{"compound": "InNiRhLi", "space_group": "No. 216", "method": "DFT (r2SCAN)", "heat of formation [eV atom⁻¹]": -0.3}
{"compound": "AgAlS2", "space_group": "R3m", "method": "hybrid DFT (HSE06)", "heat of formation [eV atom⁻¹]": -0.8}
{"compound": "Ca8La", "space_group": "I4/mmm", "method": "DFT (r2SCAN)", "heat of formation [eV atom⁻¹]": 0.0}
{"compound": "C₁₂H₁₂ErNaO₁₂", "space_group": "No. 20", "method": "r2SCAN+rVV10", "heat of formation [eV atom⁻¹]": -1.0}
{"compound": "CoHf₂Sc", "space_group": "No. 63", "method": "DFT (r2SCAN)", "heat of formation [eV atom⁻¹]": -0.1}
{"compound": "FeNi2Al4", "space_group": "I4/mmm", "method": "MACE-MPA-0 (machine-learned potential)", "heat of formation [eV atom⁻¹]": -0.5}
{"compound": "Li₄SbS₄", "space_group": "No. 63", "method": "DFT (r2SCAN)", "heat of formation [eV atom⁻¹]": -1.0}
{"compound": "CuKSe", "space_group": "No. 194", "method": "r2SCAN+rVV10", "heat of formation [eV atom⁻¹]": -0.8}
{"compound": "HgLa₆Ge₂S₁₄", "space_group": "No. 143", "method": "DFT (r2SCAN)", "heat of formation [eV atom⁻¹]": -1.8}
{"compound": "Pd₃Ti", "space_group": "No. 59", "method": "DFT (PBEsol)", "heat of formation [eV atom⁻¹]": -0.6, "expt.": "Pd3Ti (P63/mmc): formation enthalpy = -260 kJ/mol, or -0.674 eV per atom"}
{"compound": "VRhPtZn", "space_group": "P4mm", "method": "DFT (r2SCAN)", "heat of formation [eV atom⁻¹]": -0.6}
{"compound": "Th4SiGe3Se4", "space_group": "C2/m", "method": "DFT (r2SCAN)", "heat of formation [eV atom⁻¹]": -1.4}
{"compound": "2H-MoSe₂", "method": "rev-vdW-DF2", "heat of formation [eV atom⁻¹]": -0.7, "expt.": "formation enthalpy = -234.4 kJ/mol (298 K, fluorine combustion calorimetry)"}
{"compound": "Be₂CaN₂", "space_group": "No. 140", "method": "DFT (r2SCAN)", "heat of formation [eV atom⁻¹]": -1.3}
{"compound": "RaY2F8", "space_group": "C2/m", "method": "DFT (r2SCAN)", "heat of formation [eV atom⁻¹]": -4.4}
{"compound": "C₉H₁₂N₂O₄", "space_group": "No. 4", "method": "r2SCAN+rVV10", "heat of formation [eV atom⁻¹]": -0.2}
{"compound": "B2 CoFe", "space_group": "No. 221", "method": "DFT (r2SCAN)", "heat of formation [eV atom⁻¹]": -0.2}
{"compound": "CaMg2Al2", "space_group": "I4/mmm", "method": "DFT (r2SCAN)", "heat of formation [eV atom⁻¹]": -0.1}
{"compound": "Ni₂CaP₄", "space_group": "No. 70", "method": "DFT (r2SCAN)", "heat of formation [eV atom⁻¹]": -0.7}
{"compound": "SnZr₂C MAX phase", "space_group": "No. 194", "method": "DFT (r2SCAN)", "heat of formation [eV atom⁻¹]": -0.9}
{"compound": "TiCoRhPt", "space_group": "Pmmm", "method": "DFT (r2SCAN)", "heat of formation [eV atom⁻¹]": -0.7}
{"compound": "FeAs₂O₆", "space_group": "No. 162", "method": "r2SCAN+U", "heat of formation [eV atom⁻¹]": -1.5}
{"compound": "pyrochlore Y2Ti2O7", "space_group": "Fd-3m", "method": "r2SCANh", "heat of formation [eV atom⁻¹]": -3.7, "expt.": "formation enthalpy = -3874 kJ/mol (298 K)"}
{"compound": "Ga₄Zn₃Mg₄", "space_group": "No. 10", "method": "DFT (r2SCAN)", "heat of formation [eV atom⁻¹]": -0.1}
{"compound": "Y3Sc", "space_group": "P-6m2", "method": "DFT (r2SCAN)", "heat of formation [eV atom⁻¹]": 0.0}
{"compound": "Hf2Pd3", "space_group": "Cmcm", "method": "DFT (r2SCAN)", "heat of formation [eV atom⁻¹]": -0.8}
{"compound": "Nb₂PTe₂", "space_group": "No. 166", "method": "r2SCAN+rVV10", "heat of formation [eV atom⁻¹]": -0.7}
{"compound": "RhTe", "space_group": "No. 14", "method": "DFT (r2SCAN)", "heat of formation [eV atom⁻¹]": -0.4}
{"compound": "La2HBr3", "space_group": "C2/m", "method": "r2SCAN+rVV10", "heat of formation [eV atom⁻¹]": -1.7}
{"compound": "SrRuOsO6", "space_group": "P312", "method": "mBEEF", "remark": "doubtful: it includes the strain energy of another functional's geometry", "heat of formation [eV atom⁻¹]": -1.6}
{"compound": "NbNi", "space_group": "R-3m", "method": "DFT (r2SCAN)", "heat of formation [eV atom⁻¹]": -0.2, "expt.": "NbNi (phase not stated): formation enthalpy = -45.2 kJ/mol, or -0.234 eV/atom"}
{"compound": "PtTa₄", "space_group": "No. 87", "method": "DFT (PBEsol)", "heat of formation [eV atom⁻¹]": -0.3}